rhombohedral Y$_2$Ni$_6$SiB (R-3m, no. 166) by r2SCAN => avg. Bader charge (Y) 1.70 e, avg. Bader charge (Ni) -0.48 e, avg. Bader charge (Si) -0.13 e, avg. Bader charge (B) -0.38 e
tetragonal Pd$_{14}$AlSn (P4/mmm, no. 123) by r2SCAN => colour parameter L* 84, colour parameter a* 2, color parameter b* 4, metric chroma C*$_{ab}$ 5
tetragonal FeAuAl$_2$ (P4/mmm, no. 123) by r2SCAN => total DOS at the Fermi energy calculated with SOC 0.24 per eV per atom
tetragonal Sr$_2$AuGa$_3$Sn$_4$ (P-4m2, no. 115) by r2SCAN => ε$_2$ at 0.5 eV excluding the intraband (Drude) term 44, ε$_2$ at 0.75 eV excluding the intraband (Drude) term 30, ε$_2$ at 1 eV excluding the intraband (Drude) term 17, ε$_2$ at 1.25 eV excluding the intraband (Drude) term 16, ε$_2$ at 1.5 eV excluding the intraband (Drude) term 22, ε$_2$ at 2 eV excluding the intraband (Drude) term 27
orthorhombic Mo$_2$CoNiPt$_3$ (Pmmn, no. 59) by r2SCAN => crystal density 15.21 g/cc, energy relative to the most stable decomposition products 81 meV atom⁻¹, cohesive energy per atom 5.57 eV atom⁻¹, DOS at the Fermi level 0.80 per eV per atom
orthorhombic TaGe$_2$ (Fddd, no. 70) by r2SCAN => mean atomic volume 16 Å³ per atom [experiment: TaGe2 (P6222): volume 15.79 Å³/atom (diffraction)]
trigonal TaTi$_2$SiC$_4$(11-20) surface (P3m1, no. 156), 8.2 Å thick by MACE-MPA-0 (machine-learned potential) => surface energy σ 1.8 J/m²
Y3Ni2Ag (P4/mmm) by r2SCAN => plasma energy 5.00 eV, v$_F$,rms 5.34 ×10⁵ m/s, ρ$_0$ × λ 11.0 ×10⁻¹⁶ Ω m², ω$_p$,min 4.30 eV, ħω_p (max) 5.31 eV, product of resistivity and electron mean free path along the most favourable axis 9.96 ×10⁻¹⁶ Ω m²
fcc Ru(110) surface, 8.0 Å thick by r2SCAN => mean density of states in a window of roughly ±0.2 eV centred on E$_F$ 1.070 states/eV per atom
beta-InSe, [1-100] axis strained uniaxially by +1% by rVV10 => lowest Γ-point phonon frequency excluding acoustic modes (imaginary reported as negative) 16.08 cm-1
MoSi2-type Ti$_2$Pd by EAM (force field) => mean atomic volume 17 Å³ per atom [experiment: volume 16.00 Å³/atom (diffraction)]
Bi2CuRuO6 (P21/c) by r2SCAN => heat of formation -1.1 eV atom⁻¹